Computed values

SnGeSeTe [Pmmm], at 1 GPa by r2SCAN => lattice parameter a 5.972 angstrom, lattice constant b 5.978 angstrom, lattice parameter c 5.981 angstrom, theoretical density 6.188 g/cm³, avg. NN distance rNN 2.986 angstrom, min. Sn–1NN distance 2.986 angstrom
ordered Ti2Mo0.5W0.5C2 [Pm], -1.5% biaxial strain in the (001) plane by r2SCAN => lattice parameter a 5.182 angstrom, lattice constant b 2.992 angstrom, lattice parameter c 7.531 angstrom, theoretical density 7.588 g/cm³, avg. NN distance rNN 2.100 angstrom, min. Ti–1NN distance 2.078 angstrom
NbAu2 [P6/mmm], substitutional Pt on the Au site (Pt_Au), 5.56% Pt by r2SCAN => lattice parameter a 4.651 angstrom, lattice parameter c 2.743 angstrom, average nearest-neighbor distance at the 11-coordinate dopant site 2.847 angstrom, relative variation of the volume per atom -0.492 %
A15 Nb3Sn [Pm-3n], +2% uniaxial strain along [111] by r2SCAN => lattice parameter a 5.311 angstrom, theoretical density 8.818 g/cm³, avg. NN distance rNN 2.734 angstrom, min. Nb–1NN distance 2.657 angstrom, longest Nb–neighbour distance in the first coordination sphere 3.327 angstrom, mean lateral strain ε_lat -0.830 %; vs experiment: unstrained Nb3Sn (Cr3Si type (cP8), Pm-3n): a = 5.28 Å (Nb-rich side); unstrained Nb3Sn (Cr3Si type, Pm-3n): density 8.95 g/cm³
geikielite (MgTiO3) [R-3], -3% uniaxial strain along [0001] by r2SCAN => lattice parameter a 5.085 angstrom, lattice parameter c 13.45 angstrom, theoretical density 3.975 g/cm³, avg. NN distance rNN 1.904 angstrom, min. Mg–1NN distance 2.030 angstrom, longest Mg–neighbour distance in the first coordination sphere 2.131 angstrom; vs experiment: unstrained MgTiO3 (R-3): a = 5.057, c = 13.903 Å (powder X-ray diffraction), density 3.91 g/cm³ (single crystal, synthetic crystals, specific gravity)
Hf3BN2 [Immm], -0.75% biaxial strain in the (001) plane by r2SCAN => lattice parameter a 3.249 angstrom, lattice constant b 4.571 angstrom, lattice parameter c 9.861 angstrom, theoretical density 13.02 g/cm³, avg. NN distance rNN 2.286 angstrom, min. B–1NN distance 2.286 angstrom
La2AgCu3As4 [P-4m2] by r2SCAN => lattice parameter a 4.423 angstrom, lattice parameter c 9.873 angstrom
MnFeIrAl [R3m], substitutional Pt on the Fe site (Pt_Fe), 1 in 8 by PBEsol (remark: doubtful) => lattice parameter a 4.138 angstrom, lattice parameter c 10.16 angstrom, average nearest-neighbor distance at the 8-coordinate dopant site 2.596 angstrom, relative variation of the volume per atom 1.726 %